Computed values

Within HSE06 hybrid DFT, Rb2HfBrCl5 [I4mm] is found to have a computed band gap of 4.90 eV.
PrP5 [P21/m] was studied in HSE06 hybrid DFT (remark: 4f levels left out), where its computed band gap equals 0.53 eV.
ordered Mg₀.₂₅Cd₀.₅Zn₀.₂₅Se [Cm] was studied in evGW0@r2SCAN, where its computed band gap equals 2.36 eV.
Within DFT (PBEsol), a (100)-oriented surface of SrCa₂Pd₂ [P4/mbm] (t_film = 7.9 Å) is found to have a computed band gap of 0.00 eV.
PtMn [Pm-3m] was studied in HSE12 (remark: not the ground state), where its computed band gap equals 0.00 eV. Experimentally, PtMn (P4/mmm) has a band gap of 0 eV (metallic, no gap).
Within HSE06 hybrid DFT, Co3RhO6 [R3] is found to have a computed band gap of 2.83 eV.
Ra3OsO7 [P4/mbm] was studied in r2SCAN meta-GGA, where its computed band gap equals 0.32 eV.
Ga₄NP₂As [P4̄m2] was studied in HSE06 hybrid DFT, where its computed band gap equals 1.08 eV.
Within HSE06 hybrid DFT, strontium peroxide [C2/c] is found to have a computed band gap of 5.18 eV.
A (110)-oriented surface of Mn₅ZnGa₄ [P4/mmm] (t_film = 7.6 Å) was studied in HSE06 hybrid DFT, where its computed band gap equals 0.00 eV.
Within HSE06 hybrid DFT, Cu2ZnSnSe4 [I-42m] is found to have a computed band gap of 0.63 eV. Measurements on Cu2ZnSnSe4 (kesterite, I-4) find a band gap of 1.05 eV (300 K, direct).
LiHgVO₄ [P4̄2₁m] was studied in HSE06 hybrid DFT, where its computed band gap equals 3.90 eV.
TlGdSeS [R3m] was studied in HSE06 hybrid DFT, where its computed band gap equals 2.03 eV.
Co2SiO4 [Pnma] was studied in DFT (PBE), where its computed band gap equals 0.16 eV.
Within r2SCAN+rVV10, Rb₂La₂NpS₆ [C2/m] is found to have a computed band gap of 1.42 eV.
BaCu₂Se₂ [Pnma] (biaxially strained by +2.4% in the (001) plane, cell otherwise fixed) was studied in evGW0@r2SCAN, where its computed band gap equals 1.17 eV. As measured, BaCu2Se2 (Pnma) has an optical gap of 1.8 eV (roughly, at room temperature, by optical transmission and diffuse reflectance, on a polycrystal).